Computed values

BaZn2Si2 (No. 139) | DFT (r2SCAN) | lattice vibrational entropy at 50 K: 18.0 J/(mol K) | lattice vibrational entropy at 100 K: 59.0 J/(mol K) | lattice vibrational entropy at 200 K: 125.0 J/(mol K) | lattice vibrational entropy at 298 K: 170.0 J/(mol K) | lattice vibrational entropy at 600 K: 254.0 J/(mol K) | lattice vibrational entropy at 1000 K: 317.5 J/(mol K)
Cu2HgO4 (No. 141) | DFT (r2SCAN) | lattice vibrational entropy at 50 K: 26.6 J/(mol K) | lattice vibrational entropy at 100 K: 58.8 J/(mol K) | lattice vibrational entropy at 200 K: 116.9 J/(mol K) | lattice vibrational entropy at 298 K: 165.2 J/(mol K) | lattice vibrational entropy at 600 K: 270.2 J/(mol K) | lattice vibrational entropy at 1000 K: 354.9 J/(mol K)
Bi3Te2S (P-3m1) | r²SCAN+rVV10 | lattice vibrational entropy at 50 K: 64.2 J/(mol K) | lattice vibrational entropy at 100 K: 138.6 J/(mol K) | lattice vibrational entropy at 200 K: 232.8 J/(mol K) | lattice vibrational entropy at 298 K: 291.0 J/(mol K) | lattice vibrational entropy at 600 K: 394.2 J/(mol K) | lattice vibrational entropy at 1000 K: 470.4 J/(mol K)
chalcopyrite LiInSe2 (No. 122) | r²SCAN+rVV10 | heat capacity Cv at 50 K: 33.6 J/(mol K) | heat capacity Cv at 100 K: 59.6 J/(mol K) | heat capacity Cv at 200 K: 84.0 J/(mol K) | heat capacity Cv at 298 K: 91.6 J/(mol K) | heat capacity Cv at 600 K: 97.6 J/(mol K) | heat capacity Cv at 1000 K: 98.8 J/(mol K) [experimental value: LiInSe2 (Pna21): heat capacity = 95.08 J/(mol K) (295 K, calorimetry)]
Co2Ga2S5 (No. 194), cell parameters taken from Fe2Ga2S5 | PBEsol+DMFT | electronic specific heat coefficient: 53.136 mJ/(mol K²)
Zr4MnFe3 (No. 123) | PBEsol+DMFT | electronic specific heat coefficient: 20.136 mJ/(mol K²)
CsTl2MnCl5 (No. 140) | r²SCAN+U+rVV10 | lattice vibrational entropy at 50 K: 101.7 J/(mol K) | lattice vibrational entropy at 100 K: 209.7 J/(mol K) | lattice vibrational entropy at 200 K: 345.6 J/(mol K) | lattice vibrational entropy at 298 K: 431.1 J/(mol K) | lattice vibrational entropy at 600 K: 585.0 J/(mol K) | lattice vibrational entropy at 1000 K: 699.3 J/(mol K)
La2MgIn (Fm-3m) | DFT (r2SCAN) | energy above hull (E_hull): 11 meV atom⁻¹ | cohesive energy of the solid: 3.41 eV per atom | electronic density of states at the Fermi level N(EF): 0.85 per eV per atom | bare linear specific-heat coefficient γb: 8.04 mJ/(mol K²) | mass density: 5.56 g/cm^3
CaAg2Sn (No. 225) | DFT (r2SCAN) | energy above hull (E_hull): 89 meV atom⁻¹ | cohesive energy of the solid: 3.11 eV per atom | electronic density of states at the Fermi level N(EF): 0.21 per eV per atom | bare linear specific-heat coefficient γb: 2.00 mJ/(mol K²) | mass density: 7.24 g/cm^3 | SOC-corrected formation energy: -0.335 eV per atom
MnNi6Zn3 (P21/m) | DFT (r2SCAN) | energy above hull (E_hull): 46 meV atom⁻¹ | cohesive energy of the solid: 3.74 eV per atom | electronic density of states at the Fermi level N(EF): 0.49 per eV per atom | bare linear specific-heat coefficient γb: 11.5 mJ/(mol K²) | mass density: 8.74 g/cm^3
cubic Mg2Ge | DFT (r2SCAN) | equilibrium volume at room temperature: 21.85 A^3/atom | ρ(300 K): 3.07 g/cm^3 | static bulk modulus: 56 GPa | inverse compressibility at 0 K: 54 GPa | inverse compressibility at room temperature: 53 GPa | heat capacity at constant pressure (T = 300 K): 70.5 J/(mol K) [experimental value: density = 3.086 g/cm³, bulk modulus = 54.6 GPa (single crystal, from measured single-crystal elastic constants), heat capacity = 69.62 J/(mol K) (300 K)]
NaGeNbO5 (P21/c) | DFT (r2SCAN) | lattice vibrational entropy at 50 K: 10.4 J/(mol K) | lattice vibrational entropy at 100 K: 40.8 J/(mol K) | lattice vibrational entropy at 200 K: 104.8 J/(mol K) | lattice vibrational entropy at 298 K: 159.2 J/(mol K) | lattice vibrational entropy at 600 K: 276.8 J/(mol K) | lattice vibrational entropy at 1000 K: 373.6 J/(mol K)
AuInCr4S8 (F-43m) | DFT (r2SCAN) | lattice vibrational entropy at 50 K: 36 J/(mol K) | lattice vibrational entropy at 100 K: 108 J/(mol K) | lattice vibrational entropy at 200 K: 258 J/(mol K) | lattice vibrational entropy at 298 K: 374 J/(mol K) | lattice vibrational entropy at 600 K: 602 J/(mol K) | lattice vibrational entropy at 1000 K: 777 J/(mol K)
Pt4Se3S (No. 121) | DFT (PBEsol) | direction-averaged CLTE at room temperature: 2.692 10⁻⁶/K | thermodynamic Grüneisen parameter γth at room temperature: 0.502 | CP(T = 300 K): 183.76 J/(mol K) | entropy at 298.15 K: 269.20 J/(mol K)
Ni5O4(AsO4)2 (No. 12) | DFT (r2SCAN) | energy above hull (E_hull): 39 meV atom⁻¹ | cohesive energy of the solid: 4.47 eV per atom | electronic density of states at the Fermi level N(EF): 0.24 per eV per atom | bare linear specific-heat coefficient γb: 10.8 mJ/(mol K²) | mass density: 5.27 g/cm^3
TaZn2In (No. 123) | DFT (r2SCAN) | energy above hull (E_hull): 120 meV atom⁻¹ | cohesive energy of the solid: 3.32 eV per atom | electronic density of states at the Fermi level N(EF): 0.21 per eV per atom | bare linear specific-heat coefficient γb: 2.00 mJ/(mol K²) | mass density: 10.71 g/cm^3 | SOC-corrected formation energy: 0.000 eV per atom
Y2Sc4Ga3N3 (C2/c) | DFT (r2SCAN) | energy above hull (E_hull): 98 meV atom⁻¹ | cohesive energy of the solid: 5.30 eV per atom | electronic density of states at the Fermi level N(EF): 0.21 per eV per atom | bare linear specific-heat coefficient γb: 5.8 mJ/(mol K²) | mass density: 5.14 g/cm^3
CaLa2Te3 (No. 71) | r²SCAN+rVV10 | energy above hull (E_hull): 31 meV atom⁻¹ | cohesive energy of the solid: 4.87 eV per atom | electronic density of states at the Fermi level N(EF): 0.50 per eV per atom | bare linear specific-heat coefficient γb: 7.08 mJ/(mol K²) | mass density: 5.86 g/cm^3 | SOC-corrected formation energy: -1.832 eV per atom
Ba2ScHfO6 (Fm-3m) | PET-OMAD-S (machine-learned potential) | lowest optical-branch frequency at the BZ center (negative for an imaginary mode): 62.14 cm^-1 | direction-averaged CLTE at room temperature: 7.942 10⁻⁶/K | thermodynamic Grüneisen parameter γth at room temperature: 1.328 | CP(T = 300 K): 216.1 J/(mol K) | entropy at 298.15 K: 270.2 J/(mol K)
Ta2PtSe6 (No. 12) | r²SCAN+rVV10 | energy above hull (E_hull): 0.0 meV atom⁻¹ | cohesive energy of the solid: 5.12 eV per atom | electronic density of states at the Fermi level N(EF): 0.15 per eV per atom | bare linear specific-heat coefficient γb: 3.15 mJ/(mol K²) | mass density: 8.53 g/cm^3 | SOC-corrected formation energy: -0.772 eV per atom
Pd2P (No. 225) | PET-OMAD-S (machine-learned potential) | lowest optical-branch frequency at the BZ center (negative for an imaginary mode): 171.3 cm^-1 | direction-averaged CLTE at room temperature: 11.76 10⁻⁶/K | thermodynamic Grüneisen parameter γth at room temperature: 2.495 | CP(T = 300 K): 71.67 J/(mol K) | entropy at 298.15 K: 101.64 J/(mol K)
CaCo2P2, (100) film, about 8 Å thick (on the ordered crystal's own axes), with Sr for the outermost Ca | PBEsol+DMFT | electronic specific heat coefficient: 10.435 mJ/(mol K²)
Fe3CuSi4 (No. 146) | PBEsol+DMFT | electronic specific heat coefficient: 34.984 mJ/(mol K²)
Sc3RhCu2Al3 (P-62m) | PBEsol+DMFT | electronic specific heat coefficient: 16.524 mJ/(mol K²)